DFT results

## thallium gallium oxide TlGaO2 (Ima2, no. 46)
r2SCAN shifted to the HSE06 gap results
refractive index at 589 nm for light polarized along a: 2.26
refractive index nb at 589 nm: 2.36
refractive index for 589 nm light polarised parallel to the c-axis: 2.46

## GdBiO2S (P3m1, no. 156)
r2SCAN shifted to the HSE06 gap results
ordinary refractive index at 589 nm: 2.68
refractive index for 589 nm light polarised parallel to the c-axis: 2.75

## C4H2N2NiO5S (P2_1, no. 4)
r2SCAN+rVV10 shifted to the HSE06 gap results
refractive index nb at 589 nm: 1.85
refractive index n for 589 nm light polarised nearly normal to the b–c plane: 1.87
refractive index at 10° from [001] at a wavelength of 589 nm: 2.02

## LiSrBrCl2 (P2_1/m, no. 11)
r2SCAN+rVV10 shifted to the HSE06 gap results
refractive index at 24° from [001] at a wavelength of 589 nm: 1.69
refractive index nb at 589 nm: 1.71
real part of the refractive index at 589 nm with the electric field 38° off the a axis: 1.71

## C17H12O3S (P2_1, no. 4)
r2SCAN+rVV10 shifted to the HSE06 gap results
refractive index at 26° from [001] at a wavelength of 589 nm: 1.42
refractive index nb at 589 nm: 1.89
real part of the refractive index at 589 nm with the electric field 15° off the a axis: 1.94

## KNaS2 (P-62m)
r2SCAN+rVV10 shifted to the HSE06 gap results
ordinary refractive index at 589 nm: 1.76
refractive index for 589 nm light polarised parallel to the c-axis: 2.09

## Ga4GeSb2Se (I-42m)
r2SCAN+rVV10 shifted to the HSE06 gap results
ordinary refractive index at 589 nm: 4.31
refractive index for 589 nm light polarised parallel to the c-axis: 4.66

## sodium scandium plutonium sulfide Na4ScPu3S8 (R-3m, no. 166)
r2SCAN shifted to the HSE06 gap results
ordinary refractive index at 589 nm: 3.01
refractive index for 589 nm light polarised parallel to the c-axis: 2.29

## parahilgardite (Ca2B5O9Cl·H2O)
r2SCAN shifted to the HSE06 gap results
n (λ = 589 nm, E at 43° to b): 1.64
refractive index at 40° from [001] at a wavelength of 589 nm: 1.64
real part of the refractive index at 589 nm with the electric field 9° off the a axis: 1.68

## NpSCl (Pmmn, no. 59)
r2SCAN+rVV10 shifted to the HSE06 gap results
refractive index at 589 nm for light polarized along a: 2.40
refractive index nb at 589 nm: 2.38
refractive index for 589 nm light polarised parallel to the c-axis: 2.28

## β-Ni2As2O7 (C2/m)
r2SCAN+U shifted to the HSE06 gap results
refractive index at 27° from [001] at a wavelength of 589 nm: 1.87
real part of the refractive index at 589 nm with the electric field 39° off the a axis: 1.88
refractive index nb at 589 nm: 1.89

## silver magnesium fluoride Ag2MgF4 (Cmmm, no. 65)
r2SCAN shifted to the HSE06 gap results
refractive index at 589 nm for light polarized along a: 1.59
refractive index nb at 589 nm: 1.55
refractive index for 589 nm light polarised parallel to the c-axis: 1.61

## calcium silver copper fluoride CaAg2CuF6 (P2_1/c, no. 14)
r2SCAN shifted to the HSE06 gap results
refractive index at 60° from [001] at a wavelength of 589 nm: 1.57
refractive index nb at 589 nm: 1.60
real part of the refractive index at 589 nm with the electric field 29° off the a axis: 1.61

## sodium indium uranium bromide Na2InUBr8 (P2/m, no. 10)
r2SCAN+U shifted to the HSE06 gap results
refractive index nb at 589 nm: 1.84
real part of the refractive index at 589 nm with the electric field 36° off the a axis: 1.86
refractive index at 39° from [001] at a wavelength of 589 nm: 1.94

## ordered RbBr0.5Cl0.5 (R-3m, no. 166)
r2SCAN+rVV10 shifted to the HSE06 gap results
ordinary refractive index at 589 nm: 1.59
refractive index for 589 nm light polarised parallel to the c-axis: 1.60

## bismuth molybdenum oxide Bi2MoO6 (I-42m, no. 121)
r2SCAN shifted to the HSE06 gap with spin–orbit coupling results
ordinary refractive index at 589 nm: 2.55
refractive index for 589 nm light polarised parallel to the c-axis: 2.47

## silver tin fluoride Ag3SnF7 (Cm, no. 8)
r2SCAN shifted to the HSE06 gap results
refractive index n for 589 nm light polarised nearly normal to the b–c plane: 1.68
refractive index nb at 589 nm: 1.69
refractive index at 5° from [001] at a wavelength of 589 nm: 1.69

## AgNO2 (Imm2)
r2SCAN+rVV10 shifted to the HSE06 gap results
refractive index at 589 nm for light polarized along a: 1.79
refractive index nb at 589 nm: 2.42
refractive index for 589 nm light polarised parallel to the c-axis: 2.01

## Rb2Mn2C12O12·2H2O (P21/c)
r2SCAN+rVV10 shifted to the HSE06 gap results
refractive index nb at 589 nm: 1.76
refractive index at 10° from [001] at a wavelength of 589 nm: 1.79
refractive index n for 589 nm light polarised nearly normal to the b–c plane: 1.83

## cesium phosphide CsP5 (Pmc2_1, no. 26)
r2SCAN+rVV10 shifted to the HSE06 gap results
refractive index at 589 nm for light polarized along a: 3.09
refractive index nb at 589 nm: 2.71
refractive index for 589 nm light polarised parallel to the c-axis: 3.48

## bismuth aluminum oxide BiAlO3 (P4mm, no. 99)
r2SCAN shifted to the HSE06 gap with spin–orbit coupling results
ordinary refractive index at 589 nm: 2.52
refractive index for 589 nm light polarised parallel to the c-axis: 2.24

## barium indium molybdenum oxide Ba3In2MoO9 (Immm, no. 71)
r2SCAN shifted to the HSE06 gap results
refractive index at 589 nm for light polarized along a: 2.23
refractive index nb at 589 nm: 2.24
refractive index for 589 nm light polarised parallel to the c-axis: 2.23

## ordered Mg0.2Cd0.8Te (R3m, no. 160)
r2SCAN shifted to the HSE06 gap with spin–orbit coupling results
ordinary refractive index at 589 nm: 2.86
refractive index for 589 nm light polarised parallel to the c-axis: 2.90

## zinc manganese tin oxide ZnMnSnO4 (Imma, no. 74)
r2SCAN+U shifted to the HSE06 gap results
refractive index at 589 nm for light polarized along a: 2.00
refractive index nb at 589 nm: 2.04
refractive index for 589 nm light polarised parallel to the c-axis: 2.05

## calcium niobium oxide CaNb2O6 (Pbam, no. 55)
r2SCAN shifted to the HSE06 gap results
refractive index at 589 nm for light polarized along a: 2.11
refractive index nb at 589 nm: 2.20
refractive index for 589 nm light polarised parallel to the c-axis: 2.25
experiment: CaNb2O6 (Pbcn): refractive index 2.19 (along c, immersion in S-Se melts)

## RbSnSeS2 (P-1, no. 2)
r2SCAN+rVV10 shifted to the HSE06 gap results
refractive index nb at 589 nm: 2.23
real part of the refractive index at 589 nm with the electric field 22° off the a axis: 2.53
refractive index (589 nm, nearly ⊥ ab plane): 2.77

## lanthanum ruthenium bromide La7RuBr12 (R-3, no. 148)
r2SCAN+rVV10 shifted to the HSE06 gap results
ordinary refractive index at 589 nm: 2.14
refractive index for 589 nm light polarised parallel to the c-axis: 1.92

## EuZnB5O10 (P2_1/c, no. 14)
r2SCAN shifted to the HSE06 gap results
refractive index at 589 nm for light polarized along a: 1.79
n(589 nm, E ⊥ ab): 1.81
refractive index nb at 589 nm: 1.82

## cesium magnesium sulfide Cs2Mg2S3 (C2/m, no. 12)
r2SCAN+rVV10 shifted to the HSE06 gap results
refractive index n for 589 nm light polarised nearly normal to the b–c plane: 1.99
refractive index nb at 589 nm: 1.99
refractive index at 7° from [001] at a wavelength of 589 nm: 2.01

## silver zirconium chloride Ag3ZrCl7 (Cm, no. 8)
r2SCAN+rVV10 shifted to the HSE06 gap results
refractive index nb at 589 nm: 1.97
refractive index at 589 nm for light polarized along a: 1.99
n(589 nm, E ⊥ ab): 1.99

## cesium potassium palladium fluoride CsKPdF6 (P3m1, no. 156)
r2SCAN shifted to the HSE06 gap results
ordinary refractive index at 589 nm: 1.65
refractive index for 589 nm light polarised parallel to the c-axis: 1.62

## SiSbS3 (R-3, no. 148)
rev-vdW-DF2 results
remark: doubtful
real refractive index (589 nm): 4.373